Calculated properties

formula; space group; system; functional; volume [Å³ per atom]; experimental value
VWN3; Pmc21; -; r2SCAN; 9.9; -
Nb2VMn6; Cm; -; r2SCAN; 14.3; -
Mn6AlGe; P4/mmm; -; r2SCAN; 13.9; -
scheelite-type BaMoO4; I41/a; -; B3LYP; 17.4; volume = 16.67 Å³/atom (298 K, diffraction)
SnHf2SiO8; Cmmm; -; PBEsol; 11.1; -
EuNi4B; P6/mmm; -; r2SCAN; 12.5; -
Ag3As2; P2/m; spin polarization neglected; r2SCAN+rVV10; 19.1; -
In2SnSe; Pmn21; -; r2SCAN; 33.2; -